Calculated properties

[r²SCAN] IrRhAl2 (P4/mmm), 1 + 1 superlattice: computed band gap = 0.00 eV
[G0W0 with spin-orbit coupling] Ca2HgO2Cl2 (#12): computed band gap = 5.87 eV
[r²SCAN] Ir3AsS4 (#5), no spin: computed band gap = 0.91 eV
[HSEsol] RbPb2Br5 (#140): computed band gap = 3.76 eV; vs experiment: optical gap 3.47 eV (polarized optical absorption edge)